Q: What does PBE0 give for marcasite-type FeP₂ (space group Pnnm)?
A: The calculated band gap is 2.26 eV.
When it is measured, the band gap is 0.37 eV.

Q: What does HSE06 give for BiLiSe₂ (space group R3̄m)?
A: The calculated band gap is 1.54 eV.

Q: What does HSE06 give for WLa₆O₁₂ (space group R3̄)?
A: The calculated band gap is 4.59 eV.

Task: estimate the HSEsol result for zincblende ZnSe (space group F4̄3m) (-2% biaxial strain in the (111) plane).
Answer: calculated band gap 2.40 eV
Experiment gives unstrained ZnSe (sphalerite, F-43m) a band gap of 2.58 eV (at Γ).

Task: estimate the HSE06 result for Rh₂MgSe₄ (space group Fd3̄m).
Answer: calculated band gap 1.58 eV

Task: estimate the mBJ result for BaAgSb (space group P63/mmc).
Answer: calculated band gap 0.29 eV

Q: What does r²SCAN give for NaN₃ (space group P4/mbm)?
A: The calculated band gap is 3.92 eV.

Task: estimate the DD-r2SCANH with spin-orbit coupling result for BeCs₂SiS₄ (space group C2).
Answer: calculated band gap 5.77 eV

Q: What does GW (G0W0@PBE) give for AlGa₂N₃ (space group P3m1)?
A: The calculated band gap is 3.61 eV.
Experimentally, AlGa2N3 (alloy, P63mc) has a band gap of 4.09 eV (film, photoluminescence peak).

Task: estimate the HSE06 result for PtNa₂H₄ (space group I4/mmm).
Answer: calculated band gap 3.23 eV

Task: estimate the r²SCAN result for LuCsF₄ (space group C222₁).
Answer: calculated band gap 6.83 eV

Task: estimate the HSE06 result for chalcopyrite SnZnAs₂.
Answer: calculated band gap 0.76 eV
Measurements on it find a band gap of 0.7 eV (polycrystal, thermal gap from Arrhenius slope of high-temperature conductivity).

Task: estimate the HSE06 result for alpha-As₂Te₃.
Answer: calculated band gap 0.76 eV
As measured, it has a band gap of 1.0 eV (monoclinic, 0 K).

Q: What does PBE give for Mg3Au (space group P-3c1)?
A: The calculated band gap is 0.00 eV.

Q: What does r²SCAN give for GaAuCa (space group Pnma)?
A: The calculated band gap is 0.00 eV.

Task: estimate the mBJ result for ordered Cd₀.₅Hg₀.₅S (space group P4̄m2).
Answer: calculated band gap 1.56 eV

Task: estimate the DD-r2SCANH with spin-orbit coupling result for LiMgAs (space group F-43m).
Answer: calculated band gap 2.29 eV

Task: estimate the GW (G0W0@PBE) result for Al₂GaAsSb₂ (space group P3m1) (-2.25% biaxial strain in the (0001) plane, other dimensions held).
Answer: calculated band gap 0.87 eV

Task: estimate the G0W0 with spin-orbit coupling result for WTlF₇ (space group R3).
Answer: calculated band gap 6.93 eV

Task: estimate the HSE06 result for PbBi2Ta2O9 (space group I4/mmm).
Answer: calculated band gap 2.92 eV

Q: What does r²SCAN give for ordered Na₀.₅Li₀.₅VO₃ (space group C2/c)?
A: The calculated band gap is 3.52 eV.

Q: What does PBEsol give for TaMo (space group P4/nmm) (4 + 4 superlattice)?
A: The calculated band gap is 0.00 eV.

Q: What does r2SCAN+rVV10 give for MoTl₂Cl₆ (space group I4/mmm)?
A: The calculated band gap is 0.07 eV.

Q: What does r²SCAN give for CO₂ (space group Pa3̄)?
A: The calculated band gap is 7.52 eV.